Values from experiment

Sr3Ti2O7 (I4/mmm, film, 53.9 nm, ellipsometry and reflectivity, in the basal plane) was studied experimentally, and its band gap equals 3.4 eV.